formula  symmetry  system  method  remark  result  experimental value
K2Sn2O3(100) slab  I2_13  -  r2SCAN+rVV10  -  surface ionization potential 1.63 eV  -
scandium(III) selenide (Sc2Se3)  -  2D sheet, two monolayers in the same orientation, selenium above selenium  r2SCAN+D3(BJ)  -  ionization potential 6.66 eV  -
NaBaCr2F9  P21/c  (011) surface  r2SCAN+U  -  surface ionization potential 5.76 eV  -
α-GeSe  Pnma  (100) surface, ending in Ge over Se, from the bulk band edges  r2SCAN+rVV10  -  surface ionization potential 4.87 eV  surface ionisation energy 5.12 eV (orthorhombic layered, (100) face, UPS)
Ni2SiO4  Fd-3m  (111) surface, ending in half a plane of Ni over 4 O, from the bulk band edges  HSE06  -  surface ionization potential 5.18 eV  -
C6H6CuN5(001) slab  Pmmn  outermost layer N, subsurface 2 C, 2 N (out of N2H2), 2 H (out of N2H2), Cu, C2H4 and 2 N, from the bulk band edges  HSE06  -  surface ionization potential 6.85 eV  -
C6H3Li2N3O7  P21  (101) surface, ending in O over Li and OH, from the bulk band edges  HSE06  -  surface ionization potential 7.92 eV  -
CdI2-type silicon disulfide  P-3m1  2D sheet, 1-layer-thick film  LDA  -  surface ionization potential 6.54 eV  -
Nb3TeCl7  -  neutral Vac_Cl (site 3 of 3) in a sheet, 33-atom supercell  HSE12  doubtful  ionization potential 5.79 eV  -
ordered Mg0.125Cd0.875Te(210) slab  F-43m  outermost layer a half-occupied layer of Te, subsurface 4 Cd, from the bulk band edges  r2SCAN+rVV10  -  surface ionization potential 6.06 eV  -
Fe3Al2Si3(001) slab  P-1  outermost layer Si, subsurface Fe, from the bulk band edges  HSE06  -  surface ionization potential 4.38 eV  -
Ba12Cl5F19(10-10) slab  P-62m  outermost layer F, subsurface BaF, from the bulk band edges  r²SCAN  -  surface ionization potential 6.52 eV  -
Sr4Hf3SnO12(010) slab  P-1  outermost layer 2 O, subsurface Sr2HfSnO2, from the bulk band edges  HSE06  -  surface ionization potential 7.43 eV  -
La2BeGeO6(111) slab  Fm-3m  -  r²SCAN  -  surface ionization potential 4.75 eV  -
Cd4TeSe3  R3m  (10-116) surface, ending in Cd4TeSe3 over Cd4TeSe3, from the bulk band edges  r2SCAN+rVV10  -  surface ionization potential 5.38 eV  -
BaPb2(CO3)2F2(0001) slab  R-3m  outermost layer Pb, subsurface CO3, from the bulk band edges  r2SCAN+rVV10  -  surface ionization potential 5.53 eV  -
Al2V4O9(100) slab  C2/c  outermost layer Al2O3, subsurface O, from the bulk band edges  r2SCAN+U  -  surface ionization potential 5.82 eV  -
La2ScRhO6(010) slab  P2_1/c  outermost layer 2 O, subsurface La, from the bulk band edges  HSE06  -  surface ionization potential 5.61 eV  -
InAl3Sb4  P-43m  (100) surface, ending in In (out of InAl) over 2 Sb, from the bulk band edges  r2SCAN+rVV10  -  surface ionization potential 4.61 eV  -
Na3LuCl6  R-3  (11-20) surface, 14.0 Å film  HSEsol  -  surface ionization potential 8.04 eV  -
Y2FeGaO6  P21/c  (111) surface  r2SCAN+U  -  surface ionization potential 6.15 eV  -
barium hexagallate (BaGa12O19)  P6_3mc  (10-10)-oriented surface  r²SCAN  -  surface ionization potential 4.89 eV  -
NaLi2LaP2  P-3m1  (11-20) surface, 8.6 Å film  r²SCAN  -  surface ionization potential 3.81 eV  -
PbCrO(BO3)  Pnma  (100)-oriented surface, outermost layer O (out of 3 O), subsurface B, 2 O (out of 3 O) and O, from the bulk band edges  r2SCAN+U  -  surface ionization potential 6.19 eV  -